Computed values

formula	symmetry	system	method	calculated band gap E$_{g}$ [eV]	measured
dolomite-type MgSnB$_{2}$O$_{6}$	-	-	DD-r2SCANH with spin-orbit coupling	7.70	-
SiO2	P6222	+2% biaxial strain in the (0001) plane, other dimensions held	HSE06@PBE	7.17	unstrained SiO2 (amorphous, fused silica): band gap 9.0 eV (298 K)
PdZr2Se2S2	Pm	-	vdW-DF3-opt2	0.00	-
wurtzite BN	-	under +4.5% shear between [1-100] and [0001]	GW (G0W0@PBE)	6.66	unstrained BN (hexagonal, P63/mmc): band gap 6.4 eV (approximate)
ilmenite-type SnMgO$_{3}$(11-20) surface	#148	10.5 Å slab	HSE06@PBE	3.08	SnMgO3 (phase not stated): optical gap 3.38 eV (film, direct allowed, spray-deposited from 1:1 Mg:Sn solution, annealed at 500 C, Tauc plot)
cubic Cu-Ga-Al compound CuGaAl(110) surface	#216	10.1 Å slab	PBEsol	0.00	-
Li2CoW2O8	P-1	-	PBE	0.50	optical gap 2.69 eV (powder, UV-visible spectroscopy)
Co2Al2Si	P-4c2	-	PBE	0.00	-
3C-SiC	F-43m	+2.4% uniaxial strain along [110], other dimensions held	LDA	1.13	unstrained SiC (3C, F-43m): band gap 2.3 eV (indirect)
MnP-type MoAs(100) surface	-	9.1 Å slab	r²SCAN	0.00	-
HfTi2Os3	P4/mmm	-	r²SCAN	0.00	-
defect chalcopyrite Al$_{2}$CdS$_{4}$	#82	-	HSE06	4.01	band gap 3.82 eV (single crystal, 295 K, transmittance and reflectance)
NaSn2N3	Cmc21	-	HSE06	1.89	-
cubic cesium thallium chloride (Cs$_{3}$TlCl$_{4}$)	#221	-	HSE06	4.84	-
rock-salt MgS	-	+2% (001) biaxial strain	HSE06@PBE	3.69	-
trigonal InBSbP	#156	-	HSE06	0.00	-
monoclinic Na$_{2}$KBP$_{2}$	#14	-	HSE06	2.97	-
CeIr4PtSi2	Immm	-	r²SCAN	0.00	-
cubic aluminum antimonide (AlSb)	#216	-	GW (G0W0@LDA)	1.58	band gap 1.58 eV (zincblende, 300 K)
SBrCl3	I-43m	-	r2SCAN+D4	2.72	-
chalcopyrite CuAlS2	I-42d	-	HSE06	3.15	band gap 3.49 eV (chalcopyrite, 300 K, direct, electroreflectance)
gamma-AgI	-	-3% (001) biaxial strain	GW (G0W0@PBE)	2.27	unstrained AgI (zincblende, F-43m): band gap 2.8 eV
InSn2ICl4	I4/mcm	-	HSE06	2.54	-
tetragonal ordered Ge$_{0.125}$Si$_{0.875}$	#121	-	PBE0@PBE	1.65	-
hexagonal zirconium tantalum carbide (ZrTaC$_{2}$)	#187	-	PBEsol	0.00	-
trigonal AlBNP	#156	-	PBEsol	1.12	-
orthorhombic lanthanum rhodium germanide (LaRh$_{2}$Ge$_{7}$)	#63	-	r²SCAN	0.00	-
rhombohedral yttrium thorium sulfide (YThS$_{2}$)	#166	-	PBEsol	0.00	-
orthorhombic ruthenium rhodium arsenide (RuRhAs$_{2}$)	#31	-	r²SCAN	0.00	-
ScAl2N3	P3m1	-	GW (G0W0@PBE)	4.07	-
ReGa2Ge	P42/mnm	-	r²SCAN	0.35	-
LiSbO3	R3c	-	HSE06	3.78	-